Simulation summary

compound; space group; functional; isotropic Migdal–Eliashberg critical temperature [K]; experiment
ScS; P63/mmc; isotropic Eliashberg theory in r2SCAN; 1.2; ScS (Fm-3m): superconducting temperature 4.8 K (by specific heat, on a polycrystal)